First-principles data

C4GePb4Sn (space group I-4, #82) by PET-OMAD-S (machine-learned potential) → elastic constant C44 50.40 GPa, highest zone-centre vibration of the computed cell 538.6 cm⁻¹, Poisson's ratio (Hill average) 0.291, longitudinal speed of sound in a polycrystal 3.884 km/s, transverse speed of sound in a polycrystal 2.108 km/s, elastic Debye temperature 258.7 K
IrNi5 (space group C2/m, #12) by DFT-r2SCAN → shear modulus 106 GPa, Young's modulus 277 GPa
CoIn8Sc2 (space group P4/mmm, #123) by DFT-HSE06 → volume 21.5 Å³ per atom
Bi4O7 (space group P-1, #2) by DFT-r2SCAN → highest mode slope 5.9 cm-1/GPa, highest mode Gruneisen parameter 0.70, least Gruneisen parameter of modes from 50 cm-1 -0.15, bulk modulus 76 GPa [experimental value: bulk modulus = 101 GPa (synchrotron powder XRD in a diamond anvil cell)]
Ca2CuO6Ru (space group P21/c, #14), at T = 600 K by DFT-r2SCAN → lattice thermal conductivity 2.6 W/(m K), isotopically pure lattice thermal conductivity 2.6 W/(m K), lattice thermal conductivity in 100 nm grains 2.3 W/(m K), lattice thermal diffusivity 0.73 mm²/s, isochoric heat capacity 3.52 MJ/(m³ K), heat capacity weighted anharmonic linewidth percent of frequency 6.3
B2 MgAg (space group Pm-3m) by DFT-r2SCAN → reflectance (450 nm) 83 %, reflectance (550 nm) 77 %, reflectance (633 nm) 63 %, reflectance (650 nm) 64 %
CoZr2 (space group I4/mcm, #140) by DFT-PBEsol → spin moment of Zr 0.00 μB, spin moment of Co 0.00 μB
CaGePd (space group Pnma, #62) by DFT-r2SCAN → quadrupole coupling size (Pd) 110 MHz, highest NQR line (Pd) 32.4 MHz, field gradient Vzz (Ge) 8.11 ×10²¹ V/m², field gradient's asymmetry (Ge) 0.03, quadrupole coupling size (Ge) 38.5 MHz, highest NQR line (Ge) 6.41 MHz